| Crystal | Symmetry | System | Theory | Remark | Formation energy [eV/atom] | measured |
|---|---|---|---|---|---|---|
| orthorhombic intermetallic Hf2Ir5Mn | Amm2, No. 38 | - | rSCAN | doubtful: it includes the strain energy of another functional's geometry | -0.8 | - |
| Ge2ZnO2Cl2 | C2/m | - | rev-vdW-DF2 | - | -1.3 | - |
| monoclinic intermetallic Co8Pd3 | C2/m, No. 12 | - | r²SCAN | doubtful: it includes the strain energy of another functional's geometry | 0.0 | - |
| BaMo0.2Sn0.8(PO4)2 | C2/m, No. 12 | substitutionally disordered alloy | r²SCAN+U | - | -2.7 | - |
| monoclinic Al4As2Se3 | Cc, No. 9 | - | r²SCAN+rVV10 | - | -0.8 | - |
| La2Zr2O7 | Cmc21 | - | r²SCAN | - | -3.7 | La2Zr2O7 (Fd-3m): formation enthalpy = -4102 kJ/mol (powder, 298 K, high-temperature oxide melt drop solution calorimetry) |
| trigonal TiNi2As2 (titanium nickel arsenide) | P-3m1, No. 164 | - | PBEsol | - | -0.5 | - |
| Zn3STe2 | P3m1 | - | PET-OMat-S (machine-learned potential) | - | -0.5 | - |
| SrPbO2 | P21/c | - | r²SCAN | - | -2.1 | - |
| orthorhombic iron tetrafluoride (FeF4) | P2_12_12_1, No. 19 | - | r²SCAN+U | - | -2.1 | - |
| monoclinic Tm3Ni2TaO9 (thulium nickel tantalum oxide) | P2_1/c, No. 14 | - | r²SCAN+U | - | -3.1 | - |
| hexagonal Ti4PbSiN2 | P-6m2, No. 187 | - | PBEsol | - | -1.2 | - |
| monoclinic IrMoO6 (iridium molybdenum oxide) | P2_1/c, No. 14 | - | r²SCAN | - | -1.3 | - |
| Cu5Ge | R32 | - | RPA@PBEsol | doubtful: it includes the strain energy of another functional's geometry | 0.0 | - |
| monoclinic C3H8NaO6P | P2_1/c, No. 14 | - | r²SCAN+rVV10 | - | -1.0 | - |
| Pb4V2O4(Se2O5)(SeO3)4 | Fdd2 | - | r²SCAN+rVV10 | - | -1.4 | - |
| HfTiCoNi | F-43m | - | r²SCAN | - | -0.3 | - |
| tetragonal intermetallic CaMg8Rh4 | I4/mmm, No. 139 | - | MS2 | doubtful: it includes the strain energy of another functional's geometry | -0.3 | - |
| orthorhombic intermetallic MgPd2 | Pnma, No. 62 | - | r²SCAN | - | -0.6 | - |
| monoclinic Sr3CoRhO6 (strontium cobalt rhodium oxide) | C2/c, No. 15 | - | r²SCAN+U | - | -2.3 | - |
| hexagonal intermetallic Mg3Rh2PdIn3 | P-62m, No. 189 | - | HSE06 | - | -0.6 | - |
| orthorhombic V6Ga2C (vanadium gallium carbide) | Immm, No. 71 | - | PBEsol | - | -0.3 | - |
| tetragonal K2Mg2AsSb | P4mm, No. 99 | - | r²SCAN | - | -0.8 | - |
| tetragonal ditungsten nitride (W2N) | P4_2/mnm, No. 136 | - | r²SCAN | - | 0.0 | W2N (face-centred cubic, Fm-3m): formation enthalpy = -17.2 kcal/mol, or -0.249 eV/atom |